Computed values

r²SCAN predicts that NaHg3 (P63/mmc) has a shear modulus of 6 GPa and a Young's modulus of 17 GPa.
r2SCAN+SOC predicts that F_N (site 2 of 2) in Ta5CN4 (P-6m2, no. 187) (1 of 16 replaced) has an electronic DOS in a window of about ±0.4 eV centered on the Fermi energy of 0.210 states/eV per atom.
PBEsol+DMFT at 600 K with a fixed double counting, paramagnetic predicts that YCo3Ni2 (P6/mmm, no. 191) has an Eg (DMFT, paramagnetic) of 0.0 eV, a m*/m_DFT from DMFT of 2.08, a DMFT-calculated electronic heat capacity coefficient per f.u. of 79.2 mJ/(mol K²), a largest single-axis instantaneous local moment from dynamical mean-field theory of 1.59 Bohr magnetons and a DMFT long-time local moment along one axis in the paramagnetic state, maximum over sites of 0.75 Bohr magnetons.
r2SCAN+rVV10 with HSE06 band edges gives I-43d Y2C3(100) on P4/nmm SnO(001) (remark: this method failed a lab check: a barrier's change between two metals on one substrate) an electron barrier height of -0.28 eV and a hole barrier height of 0.53 eV.
r²SCAN predicts that Ba2SrCaPt (P4/mmm, no. 123) has an E_f of -0.42 eV/atom.
r²SCAN gives scheelite strontium tungsten oxide (I41/a, no. 88) a frequency-pressure slope of the highest phonon mode of 3.1 cm-1/GPa, a Gruneisen parameter of the highest phonon mode of 0.24, a lowest mode Grüneisen parameter γi, excluding modes below 50 cm-1 of -0.38 and a B of 73 GPa. In the lab, it shows a bulk modulus of 64 GPa.
r²SCAN predicts that Ca3Mg6Sb2PAs3 (P31m, no. 157) has a direction-averaged hole mass mh (harmonic mean) of 0.296 m₀.
r2SCAN+rVV10 gives non-crystalline As9Sb19Se7Te65 (remark: a learned potential made the glass; this method failed its lab check; its conductivities tend to be low) an AF thermal conductivity at 100 K of 0.140 W/(m K), an AF thermal conductivity at 150 K of 0.145 W/(m K), an AF thermal conductivity at 200 K of 0.146 W/(m K), an AF thermal conductivity at 250 K of 0.147 W/(m K), an AF thermal conductivity at 400 K of 0.148 W/(m K) and an AF thermal conductivity at 500 K of 0.149 W/(m K).
HSE06 predicts that Te_I in rhombohedral antimony(III) iodide (remark: further charges may be stable) has a (+3/+1) level relative to the valence band maximum of 0.33 eV, a (+3/+1) level's depth below the conduction band minimum of 2.28 eV, a (+1/-1) level relative to the valence band maximum of 0.49 eV and a (+1/-1) level's depth below the conduction band minimum of 2.13 eV.
r2SCAN+U gives NiGaF6 (R-3) an elastic constant C11 of 93.7 GPa, an elastic constant C12 of -12.6 GPa, an elastic constant C13 of 40.6 GPa, an elastic constant C33 of 140 GPa, an elastic constant C44 of 71.6 GPa and an elastic constant C14 of -31.6 GPa.
r²SCAN predicts that Y3ScRh4 (P4/mmm, no. 123) has a bandwidth of hyperbolic dispersion of 0.00 eV and an average interband contribution to Im(ε) in the 800–2500 nm range of 33.
r²SCAN predicts that the (021) facet of Ca2Zn3Pb6 (Cmcm, no. 63) has a workfunction of 3.79 eV.
optPBE-vdW predicts that Na5Co2S4Br (I4mm, no. 107) has a max. atomic spin moment ms of 1.799 Bohr magnetons.
HSE06 predicts that Na2AgPdF6 (P1, no. 1) has a calculated energy band gap of 1.63 eV.
r²SCAN predicts that Li6O(PO4)Cl (F-43m) has a zz component of the Li electric-field-gradient tensor in its principal axis system of 0.30 ×10²¹ V/m², a ηQ(Li) of 0.80, a magnitude of CQ(Li) of 0.293 MHz, a highest ν_NQR(Li) of 0.161 MHz, a zz component of the P electric-field-gradient tensor in its principal axis system of 0.00 ×10²¹ V/m² and a zz component of the Cl electric-field-gradient tensor in its principal axis system of 0.00 ×10²¹ V/m².
r²SCAN gives CdIrF6 (R-3) a mean atomic volume of 14.0 Å³/atom.
r2SCAN+U gives NiPt(BO3)2 (R-3, no. 148) (evaluated at temperature T = 600 K) a phonon frequency at 50% of cumulative κ_lat (grain size 100 nm) of 112 1/cm and a phonon frequency at 90% of cumulative κ_lat (grain size 100 nm) of 263 1/cm.
r²SCAN predicts that the (110) surface of ReAl6 (Cmcm) (ending in Al over 2 Al) has a workfunction of 3.82 eV.
r2SCAN+U predicts that Pb2Cu3B4O11 (P2/c) has an E_f of -1.88 eV/atom.
r²SCAN gives Mo2AlRh (Cmmm, no. 65) (remark: doubtful) an electronic DOS in a window of about ±0.2 eV centered on the Fermi energy of 0.645 states/eV per atom and an average Fermi velocity of 4.730 10⁵ m/s.
r2SCAN+rVV10 with dielectric-dependent hybrid r2SCAN band edges predicts that a film of GaSb(110) on CuInTe2(110) (remark: this method missed its lab check) has a conduction band discontinuity ΔEc (positive if higher in GaSb) of 0.05 eV.
r²SCAN gives Sr2InIrO6 (C2/m, no. 12) a distance between the nearest iridium and oxygen atoms of 1.96 Å, a distance between the nearest indium and oxygen atoms of 2.13 Å and a distance between the nearest strontium and oxygen atoms of 2.47 Å.
HSE06 gives K2LaTa5O15 (P4/mbm) a calculated energy band gap of 4.07 eV.
r²SCAN predicts that LaAuSi (P-6m2) has a ρλ product along the least favorable axis of 23.5 ×10⁻¹⁶ Ω m².
r²SCAN gives BaGe (barium monogermanide) (Cmcm, no. 63) a mean atomic volume of 33.1 Å³/atom. Experimentally, it has a volume of 32.45 Å³/atom (diffraction).
r²SCAN gives Sc3GaTe2 (C2/m) a real dielectric function ε1(633 nm) of 4.7 and an Im(ε) at 633 nm of 11.
r²SCAN gives Mg3Ag2Au (P-3m1, no. 164) an Ag 4d PDOS at EF (states/eV/Ag atom) of 0.024 and an Au 5d PDOS at EF (states/eV/Au atom) of 0.039.
LDA gives C3H7SbO2 (P-1, no. 2) (remark: doubtful: it includes the strain energy of another functional's geometry) an E_f of -0.34 eV/atom.
MACE-MPA-0 (machine-learned potential) predicts that MoIrCo2 (Amm2, no. 38) has a bulk modulus K of 264 GPa.
r2SCAN+rVV10 predicts that YBi2SbTe6 (P4/mmm, no. 123) has a calculated energy band gap of 0.00 eV.
PBEsol predicts that a (001) film of SrPd5Bi2 (about 12 Å thick (on the ordered crystal's own axes), with Pb for the outermost Bi) has a workfunction of 4.08 eV.
r2SCAN+rVV10 with HSE06 band edges gives a film of ZrS2(0001) on GeSe(100) a valence band discontinuity ΔEv (positive if higher in ZrS2) of -1.14 eV and a conduction band discontinuity ΔEc (positive if higher in ZrS2) of -0.80 eV.